CrF3 (R-3c): calculated and measured properties

Curie-Weiss temperature
- calculated, r2SCAN+U fit to orders: -24 K
- calculated, r2SCAN+U: -24 K
- experiment: -124 K
- experiment: -125 K (rhombohedral)

Néel temperature
- calculated, r2SCAN+U: 23 K
- calculated, r2SCAN+U fit to orders, Monte Carlo: 23 K
- experiment: 69.8 K (VF3 type, canted antiferromagnet)

Lattice constant a
- calculated, DFT-PBEsol: 4.931 Å
- calculated, r2SCAN+rVV10: 4.853 Å
- calculated, PBE0: 5.111 Å
- calculated, DFT-PBE: 5.066 Å
- calculated, PBE+U: 5.068 Å
- calculated, DFT (LDA): 4.806 Å
- calculated, BLYP: 5.221 Å
- calculated, HSEsol: 5.009 Å
- calculated, DFT-r2SCAN: 4.913 Å
- calculated, LAK: 4.923 Å
- calculated, r2SCAN0: 4.987 Å
- calculated, vdW-DF3-opt2: 4.904 Å
- calculated, DFT-HSE06: 5.071 Å
- calculated, rVV10: 4.927 Å
- experiment: 4.986 Å (time-of-flight neutron powder diffraction)
- experiment: 4.98 Å (trigonal)

Formation energy
- calculated, BEEF-vdW, with its ensemble's spread: -2.796 eV/atom
- calculated, DFT-PBE: -2.645 eV/atom
- calculated, r2SCAN+rVV10: -3.133 eV/atom
- calculated, rVV10: -2.801 eV/atom
- calculated, DFT-HSE06: -3.054 eV/atom
- calculated, optB86b-vdW: -2.752 eV/atom
- calculated, PBE0: -3.062 eV/atom
- calculated, DFT (LDA): -2.756 eV/atom
- calculated, PET-OMATPES (a learned potential that was trained on r2SCAN), at its own relaxed structure and not DFT's: -3.136 eV/atom
- calculated, DFT-PBEsol: -2.61 eV/atom
- calculated, revTPSS: -2.639 eV/atom
- calculated, BLYP: -2.811 eV/atom
- calculated, r2SCANh: -3.21 eV/atom
- calculated, DFT-r2SCAN: -3.105 eV/atom
- experiment: -1174 kJ/mol, or -3.042 eV/atom (formation enthalpy, 298 K)
- experiment: -265 kcal/mol, or -2.87 eV/atom (formation enthalpy, 298.15 K)

Lattice constant c
- calculated, OFR2: 13.21 Å
- calculated, revPBE: 13.4 Å
- calculated, DFT-PBE: 13.34 Å
- calculated, DFT (LDA): 13.03 Å
- calculated, DFT-r2SCAN: 13.29 Å
- calculated, BEEF-vdW: 13.45 Å
- calculated, DFT-HSE06: 13.19 Å
- calculated, r2SCAN0: 13.18 Å
- calculated, DFT-PBEsol: 13.2 Å
- calculated, rev-vdW-DF2: 13.31 Å
- calculated, HSEsol: 13.1 Å
- calculated, LAK: 13.37 Å
- calculated, r2SCAN+U: 13.3 Å
- calculated, PBE0: 13.19 Å
- experiment: 13.22 Å (trigonal)
- experiment: 13.214 Å (time-of-flight neutron powder diffraction)
- experiment: 13.219 Å (VF3 type)

Density
- calculated, DFT-PBE: 3.6 g/cm³
- calculated, DFT-r2SCAN: 3.87 g/cm³
- calculated, r2SCAN+U: 3.9 g/cm³
- calculated, r2SCAN+rVV10: 4.01 g/cm³
- calculated, DFT-PBEsol: 3.901 g/cm³
- calculated, r2SCAN+U+rVV10: 4.03 g/cm³
- calculated, PBE0: 3.63 g/cm³
- calculated, DFT-HSE06: 3.63 g/cm³
- experiment: 3.8 g/cm³ (288 to 298 K)

Cohesive energy
- calculated, r2SCAN+rVV10: 4.73 eV/atom
- calculated, RPA, on the r2SCAN+U structure: 4.34 eV/atom
- calculated, DFT-PBE: 4.55 eV/atom
- calculated, DFT-r2SCAN: 4.64 eV/atom
- experiment: 4.35 eV per atom (heats of formation)

Bulk modulus
- calculated, r2SCAN+U: 44 GPa
- calculated, DFT-r2SCAN: 42 GPa
- calculated, r2SCAN+rVV10: 51 GPa
- experiment: 29.2 GPa (high-pressure neutron powder diffraction)

Heat capacity at 300 K
- calculated, r2SCAN, quasi-harmonic to first order, at constant pressure, with the electrons' part, if any: 80 J/(K mol CrF3)
- experiment: 78.7 J/(mol K) (heat capacity, 298 K)
- experiment: 78.74 J/(mol K) (heat capacity, 298 K)